Computed values

Crystal; Symmetry; Case; Method; Calculated bandgap [eV]; lab value
Ta2Mo3; I4/mmm; -; r2SCAN; 0.00; -
K2Li2SSe; P4mm; -; HISS; 4.26; -
La6PtSe2S3; C2/m; -; HSE06; 0.00; -
MoNi4; I4/m; +1.5% uniaxial strain along [110]; WC; 0.00; unstrained MoNi4 (I4/m): band gap 0 eV (metallic, no gap)